Laboratory data

When LiV2O4 (spinel, Fd-3m, 56 atoms per cell) is measured, the unit-cell volume is 555.4 Å³.
Researchers measured CeCr2B6 (Immm, 18 atoms per cell, diffraction) and found that its unit-cell volume is 169.3 Å³.
When ZnPt (P4/mmm, 2 atoms per cell, diffraction) is measured, the unit-cell volume is 28.79 Å³.
Researchers measured PH9C5N2O4 (P21, Z = 2, 120 K, diffraction) and found that its unit-cell volume is 403.8 Å³.
Researchers measured Cs2LiFeC6N6 (Fm-3m, Z = 4, diffraction) and found that its unit-cell volume is 1181 Å³.
Researchers measured Tm2Ni21B6 (Fm-3m, 116 atoms per cell, 298 K) and found that its unit-cell volume is 1206 Å³.
Researchers measured UB12 (face-centered cubic, Fm-3m, 52 atoms per cell) and found that its unit-cell volume is 418 Å³.
Researchers measured CaI2(H2O)6 (J1_3 type, P321, Z = 1) and found that its unit-cell volume is 260.3 Å³.
Researchers measured TiGeSb (P4/nmm, 6 atoms per cell, single crystal, 295 K, single-crystal X-ray diffraction) and found that its unit-cell volume is 112.6 Å³.
Researchers measured EuIn2 (P63/mmc, 6 atoms per cell, diffraction) and found that its unit-cell volume is 168.7 Å³.
When CeMg3 (BiF3 type (D03), Fm-3m, 16 atoms per cell) is measured, the unit-cell volume is 411.2 Å³.
Researchers measured LiNbS2 (P63/mmc, 8 atoms per cell) and found that its unit-cell volume is 124 Å³.